Computed values

formula  space group  system  theory  remark  result  measured
VMo2SiN2  P4mm  -  DFT-LDA  doubtful: it includes the strain energy of another functional's geometry  ΔE_f -0.64 eV atom⁻¹  -
ScPuCl6  C2/m  -  r2SCAN+rVV10  -  volume per atom 27.2 A^3/atom  -
Pd5PbSb  P4/mmm  -  hybrid DFT (HSE06)  doubtful: it includes the strain energy of another functional's geometry  ΔE_f -0.56 eV atom⁻¹  -
SrSnNbN3  P4/nmm  -  DFT (r2SCAN)  -  density 5.77 g/cm3; formation energy with respect to competing phases 26 meV per atom; cohesive energy E_c 5.17 eV atom⁻¹  -
RbAgMnCl4  P21/m  -  r2SCAN+U+rVV10  -  electron effective mass along a direction 8° from the reciprocal axis c* 0.51 m_0; electron effective mass perpendicular to that direction 0.46 m_0  -
RbDyO2  R-3m  Pr_Dy, in the growth that favours it most  r2SCAN with HSE06 band edges  -  formation energy (charge 0, Fermi level at VBM) 0.12 eV; formation energy (charge -1, Fermi level at VBM) 5.57 eV  -
Sr2CaO3  P-3m1  +1% biaxial strain in the (0001) plane  rigid-ion Morse (force field)  -  lowest optical phonon frequency at Γ (imaginary shown as negative) 109.3 1/cm  -
amorphous hafnium lanthanum silicon oxide (Hf0.56La0.35Si0.09O1.825)  -  -  r2SCAN+rVV10  a learned potential made the glass; this method failed its lab check; its conductivities tend to be low  harmonic (Allen-Feldman) thermal conductivity at 600 K 0.854 W m⁻¹ K⁻¹  -
Ti2Co5AlB2  P4/mbm  -  DFT (r2SCAN)  -  average atomic basin volume of titanium from Bader analysis 9.0 Å^3; average atomic basin volume of cobalt from Bader analysis 13.0 Å^3; average atomic basin volume of aluminum from Bader analysis 5.6 Å^3; average atomic basin volume of boron from Bader analysis 7.8 Å^3  -
TlS2IO8  C2/m  -  DFT (r2SCAN)  -  b-axis hole effective mass 2.2 m_0; hole effective mass at 3° from the c axis 6.9 m_0  -
InGaN2  P3m1  -1% uniaxial strain along [0001]  WC  -  calculated minimum direct band gap 0.370 eV  In0.5Ga0.5N (alloy, wurtzite, P63mc): band gap 1.75 eV (film, 295 K, optical absorption)
C26H10F4S4  P21/c  at 1.5 GPa  r2SCAN+D3(BJ)  -  lattice parameter a 3.635 Å; cell length b 12.10 Å; length of lattice vector c 20.98 Å; density 1.922 g/cm3; average nearest-neighbor distance 1.269 Å; shortest S–neighbor distance in the first coordination shell 1.702 Å  -
chalcopyrite CuInS2  I-42d  -  DFT (r2SCAN)  -  volume per atom 21.2 A^3/atom  volume 21.20 Å³/atom (diffraction)
AlB2-type NbB2  P6/mmm  Vac_Nb[0], Nb-rich  DFT (r2SCAN)  -  ΔE_f without atomic relaxation 1.52 eV; change in total magnetization 0.0 Bohr magnetons  -
half-Heusler GdPdBi  -  -  r2SCAN+rVV10  -  energy above the hull (EAH) 0.0 meV per atom; cohesive energy E_c 4.78 eV atom⁻¹; density 10.47 g/cm3; heat of formation with spin-orbit effects included -0.990 eV atom⁻¹  -
In4GaN5  Cmc21  -  r2SCAN+rVV10  -  total magnetic moment per atom 0.00 Bohr magnetons per atom  -